DFT results

With r²SCAN, we obtain for ScMgFe₄ in F4̄3m an interband ε2 (0.5 eV) of 65, an interband ε2 (0.75 eV) of 77, an interband ε2 (1 eV) of 54, an interband ε2 (1.25 eV) of 32, an interband ε2 (1.5 eV) of 23 and an interband ε2 (2 eV) of 14. With r2SCAN+rVV10, we obtain for CaY₅Te₆ in C2/m an elastic constant (C11) of 102 GPa, an elastic constant (C12) of 35.5 GPa, an elastic constant (C13) of 53.1 GPa, an elastic constant (C22) of 102 GPa, an elastic constant (C23) of 55.3 GPa and an elastic constant (C33) of 81.9 GPa. With r2SCAN+rVV10, we obtain for CaPo (calcium polonide) in Fm3̄m a bulk modulus of 37 GPa. With PBEsol, we obtain for Zn₃MoN₄ in Pmn2₁ ((001) plane strained biaxially by -2%) a volume of 12 Å³ per atom. Measurements on unstrained Zn3MoN4 (Pmn21) find a volume of 12.33 Å³/atom (295 K, diffraction). Calculations on HfTe₄Cl₆ in P1̄ with r2SCAN+rVV10 yield an elastic constant (C24) of 9.8 GPa, an elastic constant (C25) of -3.7 GPa, an elastic constant (C26) of -4.0 GPa, an elastic constant (C34) of -0.5 GPa, an elastic constant (C35) of 3.0 GPa and an elastic constant (C36) of 1.2 GPa. Calculations on ordered HgSe₀.₅Te₀.₅ in Pmmn with SevenNet-l3i5 (machine-learned potential) yield a formation energy of 0.0 eV per atom. Calculations on MgMo₂O₇ (magnesium dimolybdate) in P2₁/c with r²SCAN yield a rms displacement at 298 K (O, a) of 0.137 Å, a rms displacement at 298 K (O, b) of 0.144 Å and a rms displacement at 298 K (O, c) of 0.145 Å. With HSE06+SOC, we obtain for n-type carriers in Sc₂Se₃ (scandium(III) selenide) in Fddd a Seebeck coefficient at 600 K (doping 1e+18 per cm³) of -598 μV/K, a Seebeck coefficient at 600 K (doping 1e+19 per cm³) of -400 μV/K, a Seebeck coefficient at 600 K (doping 1e+20 per cm³) of -210 μV/K and a Seebeck coefficient at 600 K (doping 1e+21 per cm³) of -63 μV/K.